Calculated properties

Experimentally, MgFe(CO3)2 (pistomesite, R-3c) has a density of 3.5 g/cm³.
Q: What does r2SCAN+U give for MgFe(CO3)2 (R-3, No. 148)?
A: The mass per unit volume is 3.49 g/cm³ and the energy above the lowest-energy combination of other phases is -1 meV atom⁻¹.

Task: estimate the r2SCAN result for Y2Pb2Sn (P4/mmm, No. 123).
Answer: mass per unit volume 8.07 g/cm³, energy above the lowest-energy combination of other phases 183 meV atom⁻¹, cohesive energy of the solid 3.89 eV per atom and D(EF) 0.64 per eV per atom

Q: What does r2SCAN give for Zr2H (Pn-3m, No. 224)?
A: The mass per unit volume is 6.05 g/cm³, the cohesive energy of the solid is 4.86 eV per atom and the D(EF) is 0.777 per eV per atom.

Task: estimate the r2SCAN+rVV10 result for BaMgSiS4 (I-4, No. 82).
Answer: mass per unit volume 2.98 g/cm³, energy above the lowest-energy combination of other phases 64 meV atom⁻¹ and cohesive energy of the solid 4.59 eV per atom

Q: What does r2SCAN give for Y3ONSe2 (C2/m, No. 12)?
A: The mass per unit volume is 5.19 g/cm³, the energy above the lowest-energy combination of other phases is 2 meV atom⁻¹ and the cohesive energy of the solid is 6.16 eV per atom.

Q: What does r2SCAN+U give for K4MnMo3O12 (P-1, No. 2)?
A: The mass per unit volume is 3.25 g/cm³ and the energy above the lowest-energy combination of other phases is -3 meV atom⁻¹.

When AlOCl (Pmmn) is measured, the density is 2.6 g/cm³ (powder, X-ray density, X-ray diffraction).
Q: What does r2SCAN+rVV10 give for aluminum oxychloride (Pmmn, No. 59)?
A: The mass per unit volume is 2.95 g/cm³, the energy above the lowest-energy combination of other phases is 5 meV atom⁻¹ and the cohesive energy of the solid is 5.33 eV per atom.

Q: What does r2SCAN+rVV10 give for Ba4PtHg3 (P4/mmm, No. 123)?
A: The mass per unit volume is 8.55 g/cm³, the energy above the lowest-energy combination of other phases is 31 meV atom⁻¹, the cohesive energy of the solid is 2.79 eV per atom and the D(EF) is 0.69 per eV per atom.

Task: estimate the r2SCAN result for KPtBi (P2_13, No. 198).
Answer: mass per unit volume 7.62 g/cm³, cohesive energy of the solid 3.31 eV per atom and D(EF) 0.22 per eV per atom

Task: estimate the r2SCAN result for Co2NiGa2 (I4/mmm, No. 139).
Answer: mass per unit volume 8.87 g/cm³, energy above the lowest-energy combination of other phases 63 meV atom⁻¹, cohesive energy of the solid 4.14 eV per atom and D(EF) 0.70 per eV per atom

Q: What does r2SCAN give for Li5CuN2 (P6/mmm, No. 191)?
A: The mass per unit volume is 2.43 g/cm³ and the cohesive energy of the solid is 3.09 eV per atom.

Q: What does r2SCAN give for Y2Mg2Zn (I4/mmm, No. 139)?
A: The mass per unit volume is 3.92 g/cm³, the energy above the lowest-energy combination of other phases is 39 meV atom⁻¹, the cohesive energy of the solid is 2.82 eV per atom and the D(EF) is 0.80 per eV per atom.

When Na2GeO3 (Cmc21) is measured, the density is 3.31 g/cm³ (orthorhombic).
Task: estimate the r2SCAN+U result for sodium germanate (Cmc2_1, No. 36).
Answer: mass per unit volume 3.35 g/cm³ and energy above the lowest-energy combination of other phases -60 meV atom⁻¹

Q: What does r2SCAN give for SrPd2Ga (P63/mmc)?
A: The mass per unit volume is 7.03 g/cm³, the cohesive energy of the solid is 3.94 eV per atom and the D(EF) is 0.445 per eV per atom.

Q: What does r2SCAN give for NaCuFe2Se3S (Cm)?
A: The mass per unit volume is 4.05 g/cm³, the energy above the lowest-energy combination of other phases is 30 meV atom⁻¹ and the cohesive energy of the solid is 3.70 eV per atom.

Q: What does r2SCAN+U give for Rb6V11O28 (Cm, No. 8)?
A: The mass per unit volume is 3.65 g/cm³ and the energy above the lowest-energy combination of other phases is 43 meV atom⁻¹.

Task: estimate the r2SCAN+rVV10 result for CeNF (P4/nmm).
Answer: mass per unit volume 6.62 g/cm³ and cohesive energy of the solid 6.22 eV per atom

Task: estimate the r2SCAN result for MnAs2O6 (P-31m, No. 162).
Answer: mass per unit volume 5.32 g/cm³, energy above the lowest-energy combination of other phases -14 meV atom⁻¹ and cohesive energy of the solid 4.42 eV per atom

Q: What does r2SCAN+D4 give for MoSe3 (Amm2)?
A: The mass per unit volume is 5.25 g/cm³ and the energy above the lowest-energy combination of other phases is 421 meV atom⁻¹.

Experiment gives Sn (Fd-3m) a density of 5.765 g/cm³ (α-Sn, 274 K) and a cohesive energy of 303 kJ/mol (diamond structure).
Task: estimate the r2SCAN result for α-tin (Fd-3m, No. 227).
Answer: mass per unit volume 5.57 g/cm³, energy above the lowest-energy combination of other phases 0 meV atom⁻¹, cohesive energy of the solid 3.26 eV per atom and D(EF) 0.01 per eV per atom

In the lab, Pd3Pb2S2 (laflammeite, monoclinic) shows a density of 9.41 g/cm³ (natural mineral, calculated from X-ray cell).
Task: estimate the r2SCAN result for Pd3Pb2S2 (Imma, No. 74).
Answer: mass per unit volume 9.04 g/cm³, energy above the lowest-energy combination of other phases 27 meV atom⁻¹, cohesive energy of the solid 3.87 eV per atom and D(EF) 0.25 per eV per atom

Q: What does r2SCAN+rVV10 give for Ag3ICl2 (Cmcm, No. 63)?
A: The mass per unit volume is 6.15 g/cm³, the energy above the lowest-energy combination of other phases is 15 meV atom⁻¹ and the cohesive energy of the solid is 2.79 eV per atom.

Q: What does r2SCAN+rVV10 give for BaHfN2 (P4/nmm, No. 129)?
A: The mass per unit volume is 8.05 g/cm³ and the cohesive energy of the solid is 6.27 eV per atom.

Task: estimate the r2SCAN+rVV10 result for Cu2MoTe4 (I-42m, No. 121).
Answer: mass per unit volume 6.31 g/cm³, energy above the lowest-energy combination of other phases 53 meV atom⁻¹ and cohesive energy of the solid 3.59 eV per atom

Measurements on WOF4 (phase not stated) find a density of 5.07 g/cm³.
Q: What does r2SCAN+rVV10 give for tungsten oxytetrafluoride (I4, No. 79)?
A: The mass per unit volume is 5.80 g/cm³, the energy above the lowest-energy combination of other phases is -19 meV atom⁻¹ and the cohesive energy of the solid is 5.28 eV per atom.

Task: estimate the r2SCAN result for La2CoCuI (Amm2, No. 38).
Answer: mass per unit volume 6.50 g/cm³, cohesive energy of the solid 4.15 eV per atom and D(EF) 0.408 per eV per atom

As measured, Sc2O3 (Ia-3) has a cohesive energy of 7.03 eV per atom (with the zero-point motion left in, extrapolated to 0 K, from enthalpies of formation and atomisation). As measured, Sc2O3 (cubic, Ia-3) has a density of 3.86 g/cm³ (293 K).
Q: What does PBE give for scandium oxide (R-3c, No. 167)?
A: The mass per unit volume is 3.85 g/cm³, the energy above the lowest-energy combination of other phases is 39 meV atom⁻¹ and the cohesive energy of the solid is 7.03 eV per atom.

Task: estimate the r2SCAN result for KTlCr2Se4 (P2/m).
Answer: mass per unit volume 5.85 g/cm³, energy above the lowest-energy combination of other phases -2 meV atom⁻¹ and cohesive energy of the solid 3.43 eV per atom

Q: What does r2SCAN give for Mg2MnReO6 (R3, No. 146)?
A: The mass per unit volume is 6.06 g/cm³ and the cohesive energy of the solid is 5.40 eV per atom.

Q: What does r2SCAN+rVV10 give for SrPuCl4 (C2/c, No. 15)?
A: The mass per unit volume is 4.92 g/cm³, the energy above the lowest-energy combination of other phases is -6 meV atom⁻¹ and the cohesive energy of the solid is 4.46 eV per atom.

Q: What does r2SCAN give for Na2CrMoS4 (P3m1, No. 156)?
A: The mass per unit volume is 3.64 g/cm³, the energy above the lowest-energy combination of other phases is 43 meV atom⁻¹ and the cohesive energy of the solid is 4.01 eV per atom.

Measurements on CO2 (Pa-3) find a density of 1.56 g/cm³ (cubic, 194 K).
Q: What does r2SCAN+D4 give for carbon dioxide (Pa-3, No. 205)?
A: The mass per unit volume is 1.75 g/cm³ and the energy above the lowest-energy combination of other phases is -209 meV atom⁻¹.